Computed values

ScAl<sub>3</sub>N<sub>4</sub>(010) [wurtzite (11-20)]/AlN(11-20) / r2SCAN+rVV10 with HSE06 band edges / valence band offset (ScAl<sub>3</sub>N<sub>4</sub> relative to AlN): -0.00118 eV / conduction band offset (ScAl<sub>3</sub>N<sub>4</sub> relative to AlN): -0.606 eV
polar orthorhombic hafnia (space group #29) / r2SCAN / Fröhlich-model mass m* of valence-band holes: 2.3 m0 / Frohlich mass (electron): 2.2 m0
hexagonal GaMnPt / r2SCAN / μ<sub>0M</sub>: 1.05 T / spin polarization P at the Fermi energy: 1 %; vs measured: saturation moment per atom 0.8767 μB (Ni2In type, powder, 4 K, VSM magnetometry)
Ni3RhS6 (space group R3) / r2SCAN / Rh magnetic moment: 0.06 μ_B
AlFeGa<sub>2</sub> (space group #102) / r2SCAN / E<sub>form</sub>: -0.1 eV/atom
blue gold (AuIn<sub>2</sub>), biaxial ε<sub>∥</sub> = -0.5%, (110) plane / r2SCAN / frequency of the lowest Γ-point optical mode (negative values denote imaginary frequencies): 113.9 cm^-1
Ba<sub>2</sub>Cu<sub>3</sub>O<sub>7</sub>Sr (space group #47), double counting: following, bands: pbesol, kelvin: 600 / PBEsol+DMFT at 600 K / magnetic-ion contribution to the states at the poorer edge of the DMFT gap (0 if there is no gap or a wide band sets it): 0.00 %
La8Ga2Sn (space group C2/m) / r2SCAN / 400–700 nm absorption cross section per volume of a sphere in water in the small-particle limit: 15 μm²/μm³ / 700–1350 nm absorption cross section per volume of a sphere in water in the small-particle limit: 3.9 μm²/μm³
cubic BaTiO3 (space group Pm-3m) / HSE06 / high-frequency dielectric constant: 5.44 / refractive index n: 2.33 / optical anisotropy Δn: 0.000 / R (below E<sub>g</sub>): 0.160 / high-frequency polarizability α<sub>∞</sub>: 9.08 Å³ per formula unit; vs measured: refractive index 2.4 (cubic perovskite, single crystal); BaTiO3 (phase not stated): size of the birefringence 0.056 (single crystal, at 546 nm, flux-grown, ferroelectric phase); BaTiO3 (tetragonal perovskite, P4mm): electronic permittivity 5.3 (single crystal, ellipsometry)
BiGeO<sub>6</sub>Sb (space group #149) / r2SCAN / volume per atom: 13 Å3/atom
Fm-3m Rb2PtCl6 (110)/R-3m KNdTe2 (10-14) junction / r2SCAN+rVV10 / work of separation per unit area: 0.27 J/m² / shortest interfacial contact distance: 2.93 angstrom / interface dipole potential step ΔV: 0.42 eV
IrTi<sub>2</sub>Zn<sub>5</sub> (space group #55) / r2SCAN / colour parameter L*: 78 / CIE 1976 a* coordinate: 1 / b* coordinate in CIELAB colour space: 6 / chroma (C*<sub>ab</sub>): 6